Simulation summary

## RbCr(C₂O₄)₂·2H₂O in C2/m, No. 12
r2SCAN+U results
elastic stiffness C46: 2.9 GPa

## Pt₃Zn₂Sb in P3̄m1, No. 164
r²SCAN results
heat of formation: -0.36 eV/atom

## Sr₅Rh₃ in P6₃/mcm, No. 193
r²SCAN results
mean atoms-in-molecules (AIM) charge on Sr: 1.16 e
mean atoms-in-molecules (AIM) charge on Rh: -1.94 e

## C₂₂H₁₈O₆ in C2, No. 5
r2SCAN+rVV10 results
heat of formation: -0.22 eV/atom

## amorphous Si2N2O, interstitial Ag
HSE06 results
remark: this method missed its lab check in oxides; a learned potential made the glass
trap level σ over sites (vertical transition 0 → +1, energies from Ev): 0.74 eV
trap level σ over sites (vertical transition 0 → -1, energies from Ev): 0.72 eV
trap level σ over sites (vertical transition -1 → 0, energies from Ev): 0.85 eV

## Nb₂Te₆I in P2₁/c, No. 14
r2SCAN+rVV10 results
principal component of the electric field gradient at the iodine site: 29.2 ×10²¹ V/m²
ηQ(I): 0.92
absolute value of the nuclear quadrupole coupling constant of iodine: 486 MHz
highest ν_NQR(I): 130 MHz

## Gd(SO₄)Cl in P2₁/c, No. 14
r²SCAN results
net magnetization: 0.00 μ_B/atom

## RbScTl₂Cl₆ in R3, No. 146, Tl-site Ni (site 1 of 2), 1 in 6
BLYP results
cell spin magnetic moment: 1 Bohr magnetons
maximum spin magnetic moment on a single atom: 0.939 Bohr magnetons

## Rb2NaGaSb2 in Ibam
r2SCAN+rVV10 shifted to the HSE06 gap results
refractive index n along [100] at λ = 589 nm: 3.40
nb(589 nm): 3.19
nc(589 nm): 3.59

## Gd₂SCl₄ in C2/c, No. 15
r2SCAN+rVV10 results
remark: the magnetic order is undecided
net magnetization: 0.00 μ_B/atom

## (101̄1) rhombohedral holmium oxide fluoride surface, F-terminated, with Ho beneath, from the bulk band edges
HSE06 results
remark: 4f levels left out
E_vac − E_VBM: 8.30 eV

## MnNb3O6 in C2/m
r2SCAN+U shifted to the HSE06 gap results
nb(589 nm): 2.28
nc(589 nm): 2.39
index of refraction for 589 nm light polarized perpendicular to the bc-plane: 2.94

## PdS₂Cl₆ in P1̄, No. 2, at 3 GPa
rVV10 results
remark: without LO-TO splitting
ω_max(Γ): 464 cm⁻¹

## elemental bismuth-IV in Cmce, No. 64
r2SCAN+rVV10 results
nearest-neighbour spacing d(Bi–Bi): 3.24 Å

## HfZr₃C₂Sb₂ in P3m1, No. 156
r²SCAN results
principal component of the electric field gradient at the hafnium site: 6.32 ×10²¹ V/m²
ηQ(Hf): 0.00
absolute value of the nuclear quadrupole coupling constant of hafnium: 515 MHz
highest ν_NQR(Hf): 110 MHz

## CaPdSeO₆ in P312, No. 149
r²SCAN results
remark: signs depend on the cell's orientation
ionic contribution to the electro-optic coefficient r22: 0.37 pm/V
ionic contribution to the electro-optic coefficient r41: -0.13 pm/V

## CdSiF6 in R-3
AM05 results
lowest Γ-point phonon frequency excluding acoustic modes (imaginary reported as negative): 129.9 cm⁻¹

## K₂Ba₂USe₆ in C2/m, No. 12
r2SCAN+rVV10 results
absolute value of the nuclear quadrupole coupling constant of barium: 34.7 MHz
highest ν_NQR(Ba): 17.7 MHz
principal component of the electric field gradient at the uranium site: -2.08 ×10²¹ V/m²
ηQ(U): 0.26

## K₃La₂PrO₆ in C2/m, No. 12
r²SCAN results
mean atoms-in-molecules (AIM) charge on K: 0.81 e
mean atoms-in-molecules (AIM) charge on La: 2.04 e
mean atoms-in-molecules (AIM) charge on Pr: 2.11 e
mean atoms-in-molecules (AIM) charge on O: -1.44 e

## Sr₃As₄ in Fdd2, No. 43
r2SCAN+rVV10 results
vibrational Helmholtz free energy at 50 K: 23 meV/atom
vibrational Helmholtz free energy at 100 K: 17 meV/atom
vibrational Helmholtz free energy at 200 K: -7 meV/atom
vibrational Helmholtz free energy at 298 K: -43 meV/atom
vibrational Helmholtz free energy at 600 K: -197 meV/atom
vibrational Helmholtz free energy at 1000 K: -462 meV/atom

## Sr₄Nb₂O₉ in P6₃/m, No. 176, electrons as charge carriers
HSE06+SOC results
Seebeck coefficient at 300 K and a carrier concentration of 1e+18 cm⁻³: -584 μV/K
Seebeck coefficient at 300 K and a carrier concentration of 1e+19 cm⁻³: -387 μV/K
Seebeck coefficient at 300 K and a carrier concentration of 1e+20 cm⁻³: -204 μV/K
Seebeck coefficient at 300 K and a carrier concentration of 1e+21 cm⁻³: -90 μV/K

## HfMoAl in Amm2, No. 38
r²SCAN results
ε″ (interband, 3 eV): 17
ε″ (interband, 5 eV): 8.8

## NiIn₄ in Im3̄m, No. 229
r²SCAN results
ε″ (interband, 3 eV): 11
ε″ (interband, 5 eV): 3.5

## C₁₈H₁₃Br₂Cl in C2, No. 5
r2SCAN+rVV10 results
mean atomic volume: 11.5 Å3/atom

## LuPdAs in P6̄2m, No. 189
r2SCAN+SOC results
remark: The undoped crystal's own electrons and holes change the coefficient by 10 μV/K or more up to 10²⁰ per cm³ at 300 K, up to 10²¹ at 600 K and up to 10²¹ at 900 K, and the second set's often at heavier doping and lower temperature too. Those values, of which some even have their sign reversed, hang on the overlap, and on giving electrons and holes the same relaxation time. r2SCAN can close a real gap. HSE06 gives these bands no gap
intrinsic thermopower at 300 K with a scattering rate proportional to the density of states: -3 μV/K
intrinsic thermopower at 600 K with a scattering rate proportional to the density of states: 0 μV/K
intrinsic thermopower at 900 K with a scattering rate proportional to the density of states: 9 μV/K

## KBi₂CuS₄ in Cmc2₁, No. 36, Bi-site Pb, site 4a at 0 0.35 0.21
r2SCAN with HSE06 band edges results
remark: further charges may be stable
(−/0) CTL above the VBM: 0.24 eV
(−/0) CTL below the CBM: 1.26 eV

## BeCN₂ in I4̄m2, No. 119
r²SCAN results
conduction-band effective mass: 0.74 m_0

## CaF2 in Fm-3m, (331) surface, ending in F over Ca, from the bulk band edges
HSE06 results
E_vac − E_VBM: 8.99 eV
experiment: CaF2 (Fm-3m): surface ionisation energy = 11.96 eV (printed as work function, counted from valence band top)

## MnCoRhGa in F-43m
r²SCAN results
net magnetization: 0.00 μ_B/atom
experiment: MnCoRhGa (alloy, Fm-3m): saturation moment per atom = 0.8475 μB (5 K, SQUID magnetometry)

## trigonal SiO₂ (101̄0)/LaTaO₄ (001) interface
r2SCAN+rVV10 results
shortest nearest-neighbor distance across the interface: 1.62 Å

## ordered Sn₀.₁₈₇₅Ge₀.₇₅Si₀.₀₆₂₅ in P3m1, No. 156
PBEsol results
mean atomic volume: 24.7 Å3/atom

## NbWAl6 in C2/m, (010) surface, 5.8 Å film
PBEsol results
average DOS within approximately ±0.2 eV of the Fermi level: 0.356 states/eV per atom